Computed values

Ba2Ge (space group Fm-3m) by r²SCAN -> V/N 43.0 Å3/atom [observed: Ba2Ge (Pnma): volume 38.42 Å³/atom (diffraction)]